Compound, Symmetry, Case, Method, Remark, Result, expt.
SrBi2O4, C2/m, calculated at 300 K, r2SCAN+rVV10, -, κL 2.5 W/(m K); isotopically pure κph 2.5 W/(m K); lattice thermal conductivity κL for 100 nm grains 2.0 W/(m K); lattice thermal diffusivity (D_lat) 1.3 mm²/s; volumetric heat capacity at constant volume 1.97 MJ/(m³ K); heat-capacity-weighted anharmonic linewidth (% of frequency) 4.2, -
YCuS2, P3m1, calculated at 300 K, r2SCAN meta-GGA, -, κL 3.2 W/(m K); isotopically pure κph 3.2 W/(m K); lattice thermal conductivity κL for 100 nm grains 2.0 W/(m K); lattice thermal diffusivity (D_lat) 1.7 mm²/s; volumetric heat capacity at constant volume 1.89 MJ/(m³ K); heat-capacity-weighted anharmonic linewidth (% of frequency) 3.7, -
high-temperature Ba3Y(BO3)3, -, calculated at 300 K, r2SCAN meta-GGA, -, κL 1.6 W/(m K); isotopically pure κph 1.7 W/(m K); lattice thermal conductivity κL for 100 nm grains 1.3 W/(m K); lattice thermal diffusivity (D_lat) 0.82 mm²/s; volumetric heat capacity at constant volume 2.01 MJ/(m³ K); heat-capacity-weighted anharmonic linewidth (% of frequency) 3.2, -
spinel ZnCr2Se4, -, calculated at 600 K, r2SCAN meta-GGA, -, κL 6.1 W/(m K); isotopically pure κph 6.1 W/(m K); lattice thermal conductivity κL for 100 nm grains 3.6 W/(m K); lattice thermal diffusivity (D_lat) 3.1 mm²/s; volumetric heat capacity at constant volume 1.95 MJ/(m³ K); heat-capacity-weighted anharmonic linewidth (% of frequency) 1.6, -
PdSb2O6, P42/mnm, at 600 K, r2SCAN meta-GGA, -, "κL,a 11 W/(m K); lattice thermal conductivity along [010] 11 W/(m K); lattice thermal conductivity κl in the c direction 13 W/(m K)", -
MgPd2PtO6, Cmmm, calculated at 300 K, r2SCAN meta-GGA, -, κL 25 W/(m K); isotopically pure κph 26 W/(m K); lattice thermal conductivity κL for 100 nm grains 12 W/(m K); lattice thermal diffusivity (D_lat) 9.1 mm²/s; volumetric heat capacity at constant volume 2.75 MJ/(m³ K); heat-capacity-weighted anharmonic linewidth (% of frequency) 1.4, -
AlF3 (aluminium trifluoride), Im-3, calculated at 600 K, r2SCAN meta-GGA, -, κL 8.0 W/(m K); isotopically pure κph 8.0 W/(m K); lattice thermal conductivity κL for 100 nm grains 7.4 W/(m K); lattice thermal diffusivity (D_lat) 2.3 mm²/s; volumetric heat capacity at constant volume 3.46 MJ/(m³ K); heat-capacity-weighted anharmonic linewidth (% of frequency) 2.9, -
gamma-iron(III) oxyhydroxide, Cmc21, calculated at 300 K, r2SCAN+U+rVV10, -, "κL,a 26 W/(m K); lattice thermal conductivity along [010] 6.7 W/(m K); lattice thermal conductivity κl in the c direction 24 W/(m K)", "FeO(OH) (goethite, Pnma): thermal conductivity = 2.91 W/(m K) (polycrystal, 298 K)"
hcp rhenium, P63/mmc, calculated at 600 K, r2SCAN meta-GGA, "metallic, and in good metals electrons carry most of the heat; by r2SCAN, their part is 49 W/(m K) at 300 K; the lattice part leaves out scattering by electrons, so may be too high", κL 24 W/(m K); isotopically pure κph 24 W/(m K); lattice thermal conductivity κL for 100 nm grains 17 W/(m K); lattice thermal diffusivity (D_lat) 8.5 mm²/s; volumetric heat capacity at constant volume 2.79 MJ/(m³ K); heat-capacity-weighted anharmonic linewidth (% of frequency) 0.66, -
Rh2S3 (dirhodium trisulfide), R-3c, calculated at 300 K, r2SCAN meta-GGA, -, "κL,a 25 W/(m K); lattice thermal conductivity along [010] 25 W/(m K); lattice thermal conductivity κl in the c direction 28 W/(m K)", -
La3BiS6, R-3, calculated at 300 K, r2SCAN+rVV10, -, κL 2.6 W/(m K); isotopically pure κph 2.6 W/(m K); lattice thermal conductivity κL for 100 nm grains 1.6 W/(m K); lattice thermal diffusivity (D_lat) 2.0 mm²/s; volumetric heat capacity at constant volume 1.33 MJ/(m³ K); heat-capacity-weighted anharmonic linewidth (% of frequency) 2.1, -
MnVP2O7, C2, calculated at 300 K, r2SCAN+U, -, κL 2.7 W/(m K); isotopically pure κph 2.7 W/(m K); lattice thermal conductivity κL for 100 nm grains 2.3 W/(m K); lattice thermal diffusivity (D_lat) 1.1 mm²/s; volumetric heat capacity at constant volume 2.41 MJ/(m³ K), -
GeO2 (germanium(IV) oxide), Pna21, calculated at 600 K, r2SCAN meta-GGA, -, κL 2.8 W/(m K); isotopically pure κph 2.8 W/(m K); lattice thermal conductivity κL for 100 nm grains 2.4 W/(m K); lattice thermal diffusivity (D_lat) 1.2 mm²/s; volumetric heat capacity at constant volume 2.39 MJ/(m³ K); heat-capacity-weighted anharmonic linewidth (% of frequency) 4.7, -
In2GeTe, I-42d, calculated at 300 K, r2SCAN+rVV10, -, κL 5.4 W/(m K); isotopically pure κph 5.4 W/(m K); lattice thermal conductivity κL for 100 nm grains 2.8 W/(m K); lattice thermal diffusivity (D_lat) 4.3 mm²/s; volumetric heat capacity at constant volume 1.24 MJ/(m³ K); heat-capacity-weighted anharmonic linewidth (% of frequency) 1.0, -
Ca4IrO6, R-3c, calculated at 300 K, r2SCAN meta-GGA, -, κL 4.0 W/(m K); isotopically pure κph 4.0 W/(m K); lattice thermal conductivity κL for 100 nm grains 3.2 W/(m K); lattice thermal diffusivity (D_lat) 1.5 mm²/s; volumetric heat capacity at constant volume 2.68 MJ/(m³ K); heat-capacity-weighted anharmonic linewidth (% of frequency) 2.4, -
NiCr2Se4, C2/m, calculated at 300 K, r2SCAN meta-GGA, -, "κL,a 3.2 W/(m K); lattice thermal conductivity along [010] 5.6 W/(m K); lattice thermal conductivity κl in the c direction 4.5 W/(m K)", -
MnHfO4, P2/c, calculated at 300 K, r2SCAN+U, -, κL 4.2 W/(m K); isotopically pure κph 4.2 W/(m K); lattice thermal conductivity κL for 100 nm grains 3.6 W/(m K); lattice thermal diffusivity (D_lat) 1.4 mm²/s; volumetric heat capacity at constant volume 2.93 MJ/(m³ K); heat-capacity-weighted anharmonic linewidth (% of frequency) 2.2, -
ZnInGaO4 (IGZO), Cmcm, calculated at 300 K, r2SCAN meta-GGA, -, "κL,a 16 W/(m K); lattice thermal conductivity along [010] 16 W/(m K); lattice thermal conductivity κl in the c direction 24 W/(m K)", -
V3As2O9, P4bm, calculated at 600 K, r2SCAN+U+rVV10, -, "κL,a 4.4 W/(m K); lattice thermal conductivity along [010] 4.4 W/(m K); lattice thermal conductivity κl in the c direction 2.2 W/(m K)", -
Ca2MoN3, P-1, calculated at 600 K, r2SCAN meta-GGA, -, κL 2.1 W/(m K); isotopically pure κph 2.1 W/(m K); lattice thermal conductivity κL for 100 nm grains 1.8 W/(m K); lattice thermal diffusivity (D_lat) 0.80 mm²/s; volumetric heat capacity at constant volume 2.56 MJ/(m³ K); heat-capacity-weighted anharmonic linewidth (% of frequency) 6.3, -
Cu11V6O26, P-1, at 600 K, r2SCAN meta-GGA, -, "κL,a 1.3 W/(m K); lattice thermal conductivity along [010] 1.1 W/(m K); lattice thermal conductivity κl in the c direction 1.8 W/(m K)", -
CaLaNS, R3m, calculated at 600 K, r2SCAN meta-GGA, -, "κL,a 2.6 W/(m K); lattice thermal conductivity along [010] 2.6 W/(m K); lattice thermal conductivity κl in the c direction 2.2 W/(m K)", -
BaSe3 (barium triselenide), Pc, calculated at 300 K, r2SCAN+rVV10, -, κL 0.50 W/(m K); isotopically pure κph 0.51 W/(m K); lattice thermal conductivity κL for 100 nm grains 0.45 W/(m K); lattice thermal diffusivity (D_lat) 0.40 mm²/s; volumetric heat capacity at constant volume 1.27 MJ/(m³ K); heat-capacity-weighted anharmonic linewidth (% of frequency) 5.9, "BaSe3 (P-421m): thermal conductivity = 1.07 W/(m K) (polycrystal, 295 K, total thermal conductivity of a semiconductor)"
Ca2TaWO6, P21/c, at 300 K, r2SCAN+U, -, κL 6.1 W/(m K); isotopically pure κph 6.1 W/(m K); lattice thermal conductivity κL for 100 nm grains 4.3 W/(m K); lattice thermal diffusivity (D_lat) 2.3 mm²/s; volumetric heat capacity at constant volume 2.68 MJ/(m³ K); heat-capacity-weighted anharmonic linewidth (% of frequency) 2.0, -
CaGeSiO5, C2/c, calculated at 300 K, r2SCAN meta-GGA, -, κL 7.1 W/(m K); isotopically pure κph 7.1 W/(m K); lattice thermal conductivity κL for 100 nm grains 4.9 W/(m K); lattice thermal diffusivity (D_lat) 2.7 mm²/s; volumetric heat capacity at constant volume 2.61 MJ/(m³ K); heat-capacity-weighted anharmonic linewidth (% of frequency) 1.7, -
CrMoSiO6, P42nm, calculated at 600 K, r2SCAN+U, -, "κL,a 13 W/(m K); lattice thermal conductivity along [010] 13 W/(m K); lattice thermal conductivity κl in the c direction 13 W/(m K)", -
Mn2PtS6, C2/m, calculated at 300 K, r2SCAN+rVV10, -, κL 35 W/(m K); isotopically pure κph 35 W/(m K); lattice thermal conductivity κL for 100 nm grains 16 W/(m K); lattice thermal diffusivity (D_lat) 18 mm²/s; volumetric heat capacity at constant volume 1.91 MJ/(m³ K); heat-capacity-weighted anharmonic linewidth (% of frequency) 0.29, -
monoclinic SiP2O7, P21/c, at 300 K, r2SCAN meta-GGA, -, "κL,a 11 W/(m K); lattice thermal conductivity along [010] 6.8 W/(m K); lattice thermal conductivity κl in the c direction 10 W/(m K)", -
SrCaF2, R-3m, calculated at 300 K, r2SCAN meta-GGA, "metallic, and in good metals electrons carry most of the heat; the lattice part leaves out scattering by electrons, so may be too high", "κL,a 4.4 W/(m K); lattice thermal conductivity along [010] 4.4 W/(m K); lattice thermal conductivity κl in the c direction 4.6 W/(m K)", -
TiMnNiAl, F-43m, calculated at 300 K, r2SCAN meta-GGA, -, κL 39 W/(m K); isotopically pure κph 46 W/(m K); lattice thermal conductivity κL for 100 nm grains 24 W/(m K); lattice thermal diffusivity (D_lat) 13 mm²/s; volumetric heat capacity at constant volume 2.92 MJ/(m³ K); heat-capacity-weighted anharmonic linewidth (% of frequency) 0.26, -
SrLa2Ta2N6, I4/mmm, calculated at 300 K, r2SCAN meta-GGA, -, "κL,a 6.6 W/(m K); lattice thermal conductivity along [010] 6.6 W/(m K); lattice thermal conductivity κl in the c direction 2.4 W/(m K)", -
defect chalcopyrite zinc aluminum selenide, -, calculated at 300 K, r2SCAN meta-GGA, -, κL 9.4 W/(m K); isotopically pure κph 9.7 W/(m K); lattice thermal conductivity κL for 100 nm grains 4.4 W/(m K); lattice thermal diffusivity (D_lat) 6.0 mm²/s; volumetric heat capacity at constant volume 1.56 MJ/(m³ K); heat-capacity-weighted anharmonic linewidth (% of frequency) 0.73, -